When SiSe in #36 is calculated with a fit to the RPA's screening (on r2SCAN's bands), the screening wave vector is 1.19 Å⁻¹.

We ran r2SCAN+rVV10 on C7H7ClN4 in #14 and found that its atomic volume is 11 A^3/atom.

When Sc4PdPt2Ag in #166 is calculated with r2SCAN meta-GGA, the Re εr at 633 nm wavelength is -4.0 and the ε2 at 633 nm is 6.8.

When MnV2Te6 in C2/m is calculated with r2SCAN+rVV10, the elastic tensor component C11 is 43.9 GPa, the elastic tensor component C12 is 27.2 GPa, the elastic tensor component C13 is 23.0 GPa, the elastic tensor component C22 is 77.7 GPa, the elastic tensor component C23 is 17.8 GPa and the elastic tensor component C33 is 73.2 GPa.

We ran r2SCAN+U+rVV10 on AcFe2Cl8 in P-1 and found that its calculated band-gap energy is 0.9 eV.

When I substituting for Br in YbOBr in P4/nmm (1 in 8) is calculated with r2SCAN+D3(BJ), the cell length a is 3.747 Å, the average of the 17 shortest interatomic distances from the doping site is 3.641 Å and the ΔV_atom/V_atom is 2.941 %.

We ran r2SCAN+U on MnSc2CrO6 in P21/c and found that its average on-site IFC (Mn) is 338 N/m, its average on-site IFC (Sc) is 234 N/m, its average on-site IFC (Cr) is 369 N/m and its average on-site IFC (O) is 211 N/m.

When olivine-type NaYbGeO4 is calculated with r2SCAN meta-GGA, the E_hull is 0.0 meV atom⁻¹, the cohesive energy per atom is 5.14 eV atom⁻¹, the density is 5.89 g/cm³ and the formation energy per atom including spin-orbit coupling is -2.541 eV atom⁻¹.

We ran r2SCAN meta-GGA on YNi4Ga in Cmmm and found that its EFG tensor eigenvalue Vzz for Y is 8.05 ×10²¹ V/m², its η of the EFG at Y is 0.37, its EFG tensor eigenvalue Vzz for Ga is 7.19 ×10²¹ V/m², its η of the EFG at Ga is 0.77, its Ga quadrupolar coupling magnitude is 29.7 MHz and its max. NQR freq. (Ga) is 16.3 MHz.

We ran HSE06 hybrid DFT on a chemically disordered alloy of Zr0.925Si0.075O2 in #14 and found that its calculated band-gap energy is 5.4 eV.

When D0a MoNi3 is calculated with r2SCAN meta-GGA, the Re εr at 633 nm wavelength is 6.3 and the ε2 at 633 nm is 47.

When MgSnN2 in #166 (start: r²SCAN) is calculated with G0W0@r2SCAN, the minimum direct G0W0 band gap (r2SCAN starting point) is 3.64 eV and the Eg,dir − Eg (G0W0 on r2SCAN) is 0.27 eV. When MgSnN2 (alloy, Fm-3m) is measured, the band gap is 2.3 eV.

When HfRhSi2 in #63 is calculated with r2SCAN meta-GGA, the E_form is -0.8 eV atom⁻¹.

When SrBiTaO6 in #163 is calculated with r2SCAN meta-GGA, the mean Bader basin volume V_Bader of Sr is 18.1 Å^3, the mean Bader basin volume V_Bader of Bi is 12.8 Å^3, the mean Bader basin volume V_Bader of Ta is 9.1 Å^3 and the mean Bader basin volume V_Bader of O is 16.3 Å^3.

When Rb2CN2 in #12 is calculated with GGA-PBEsol, the ΘD (elastic) is 212.8 K.

We ran HSE06 hybrid DFT on the point defect N_Al in ordered Ga0.125Al0.875N in #8 (Wyckoff position 4b at (0.25, 0.25, 0.5)) and found that its zero-phonon line for hole capture in charge state -1 is 2.80 eV, its Franck–Condon shift for hole capture at charge -1 is 1.31 eV, its avg. phonon energy (h⁺ capture at q = -1) is 72 meV, its classical barrier ΔEb for non-radiative hole capture in the -1 charge state is 0.42 eV, its luminescence peak if a centre of charge -1 captures a hole radiatively is 1.49 eV and its free-to-bound emission linewidth at 300 K (hole capture in charge state -1) is 0.77 eV.

When ordered BaZn2AlSi0.5Ge0.5 in #38 is calculated with HSE06 hybrid DFT, the bulk elastic modulus is 54 GPa.

When RbScPuBr6 in #163 is calculated with r2SCAN+U, the magnitude of the spin contribution to the scandium magnetic moment in the presence of SOC is 0.31 Bohr magnetons, the magnitude of the spin contribution to the plutonium magnetic moment in the presence of SOC is 5.11 Bohr magnetons and the net spin magnetic moment including spin–orbit interaction is 5.86 μB per formula unit.

When Bi2Te2Se(0001) on top of BaO(100) is calculated with r2SCAN+rVV10 with HSE06 band edges, the valence band discontinuity ΔEv (positive if higher in the film) is 0.112 eV and the conduction band discontinuity ΔEc (positive if higher in the film) is -2.82 eV.

When RbInMo2O8 in #164 is calculated with r2SCAN meta-GGA, the valence-band hole effective mass within the ab plane is 3.5 mₑ and the mh* along c is 4.7 mₑ.

We ran DFT-LDA on CaIrFeP2 in #119 and found that its density of electronic states g(E) within roughly 0.2 eV on either side of the Fermi level is 0.388 states/eV per atom.

When Mn2FeTaO6 in R3 is calculated with r2SCAN meta-GGA, the bulk elastic modulus is 168 GPa.

When a Ta(100) contact on YF3(010), lattice match 2 is calculated with r2SCAN+rVV10 with HSE06 band edges (remark: this method failed a lab check: a barrier's change between two metals on one substrate), the n-type barrier height is 2.68 eV and the p-type barrier height is 7.63 eV.

We ran r2SCAN meta-GGA on Sr4Cu3Ag in Pmm2 and found that its reflectance at 450 nm is 51 %, its reflectance at 550 nm is 64 %, its reflectance at 633 nm is 65 % and its reflectance at 650 nm is 65 %.

We ran GGA-PBEsol on Zn4PbTe5 in #166 and found that its atomic volume is 24 A^3/atom.

When Na2Co2(C2O4)3·2H2O in #14 is calculated with r2SCAN+U+rVV10, the max. atomic-sphere spin moment ms is 2.62 Bohr magnetons and the altermagnetic stabilisation energy, min E_other − min EAM is -4.1 meV per magnetic atom.

When Cu2PdF8 in #12 is calculated with r2SCAN+rVV10, the E_hull is 87 meV atom⁻¹, the cohesive energy per atom is 3.41 eV atom⁻¹ and the density is 4.89 g/cm³.

When Pr2Cu2O2TeSe in P4mm is calculated with HSE06 hybrid DFT (remark: 4f levels left out), the calculated min. direct gap is 2.18 eV, the calculated Eg (with SOC) is 2.04 eV and the calculated lowest direct energy gap with spin–orbit effects is 2.04 eV.

We ran rMS-RPBEl on Ta2Mo4C3N3 in P3m1 and found that its E_form is -0.2 eV atom⁻¹.

When Rh2(SO4)3 in #148 is calculated with r2SCAN with spin–orbit coupling (remark: The holes are so heavy that they may hop rather than move in bands, which the calculation assumes), the undoped electrical conductivity over relaxation time at 900 K is 3.3e-05 ×10¹⁸ per Ω m s.

We ran r2SCAN+D3(BJ) on O substituting for Cl (site 1 of 2) in Bi2STeCl2 in P3m1 (1 in 8) (remark: doubtful: the moment doesn't fit the electron count, so bands are partly filled on this k-mesh) and found that its total spin moment per cell is 0.778 Bohr magnetons and its maximum local spin moment is 0.431 Bohr magnetons.

When C16H12B2Mn2O6 in #14 is calculated with r2SCAN+rVV10, the conduction-band effective mass is 14.00 mₑ.